First-principles data

At the r2SCAN+rVV10 level, Cu₃VSe₄(100) (P-43m) on top of LaSF(001) (P4/nmm) shows a shortest distance across of 2.33 Å. According to r2SCAN+U shifted to the HSE06 gap, CoO₃Rb₂ (No. 64) has an onset of direct absorption at 1 per μm of 3.11 eV, a theoretical onset above band gap of 0.02 eV, an onset of direct absorption at 10 per μm of 3.14 eV, a direct absorption at 589 nm of 0.00 per μm and an efficiency of an ideal solar cell 0.5 μm thick by direct absorption of 3.3 %. According to r2SCAN+rVV10, Sb (Im-3m) has a volume of 26.5 Å³ per atom. Experimentally, Sb (R-3m) has a volume of 30.14 Å³/atom (diffraction). At the r2SCAN+rVV10 level, Fd-3m TiW(111) [bcc (111)] on P-3m1 ZrSe2(0001) (remark: this method failed a lab check: work of separation) shows a work of separation of 2.33 J/m². At the PET-OMat-S (machine-learned potential) level, Mn2FeSi (Pmmm) (remark: without LO-TO splitting) shows a highest zone-center phonon frequency of 388 cm⁻¹. At the r2SCAN+rVV10 shifted to the HSE06 gap level, C₁₀H₁₉Cl₂N₅O₂ (No. 4) shows an onset of direct absorption at 1 per μm of 5.82 eV, a theoretical onset above band gap of 0.00 eV, an onset of direct absorption at 10 per μm of 5.86 eV, a direct absorption at 589 nm of 0.00 per μm and an efficiency of an ideal solar cell 0.5 μm thick by direct absorption of 0.0 %. At the r2SCAN+rVV10 level, C₁₁H₁₂O₆ (No. 2) shows a bulk modulus of 14 GPa. At the the study of a defect (r2SCAN+rVV10, against HSE06's band edges) level, P_S in CdMgS₃Zn (No. 9) shows a defect's formation energy in mid-gap, under the growth that favours it of 1.25 eV. At the r²SCAN level, H₄KNaRb₂ (No. 63) shows a mean electron effective mass of 0.82 electron masses. According to rev-vdW-DF2, Hg₂Pt (No. 123) has a longitudinal speed of sound of 2.99 km/s, a transverse speed of sound of 1.36 km/s and a Debye temperature of 158 K. In experiments on Hg2Pt (P4/mmm), the Debye temperature is 167 K (tetragonal, from two-phase Hg63Pt37 sample, Mössbauer recoil-free fraction). According to HSE06, F₇HfLa (No. 4) has a theoretical band gap of 9.28 eV. According to r²SCAN, Ba₂Rh₃ (No. 64) has a formation energy of -0.20 eV per atom. At the r2SCAN+U+rVV10 level, Cl₁₂Fe₃Sr (No. 161) shows a states at the Fermi level of 0.57 per eV per atom. At the HSE06 + spin-orbit coupling level, the junction between In₀.₃₁₂₅Ga₀.₆₈₇₅As₀.₁₈₇₅Sb₀.₈₁₂₅ and InGaSb (12.5% In) on GaSb(001) shows an electron barrier from the first layer into the second of 0.233 eV, a hole barrier from the first layer into the second of -0.0726 eV, a theoretical first layer's gap of 0.292 eV and a theoretical second layer's gap of 0.453 eV. At the HSE06 level, F on O's site in Na5Pr4Si4O16F (I-4) (site 8g at 0.2 0.77 0.05) (remark: 4f levels left out) shows a transition level above valence band (+1/-1) of 5.06 eV and a transition level below conduction band (+1/-1) of 1.18 eV. At the PBEsol level, CaGePt(10-10) surface (No. 189) (6.1 Å slab) shows a surface energy of 1.05 J/m².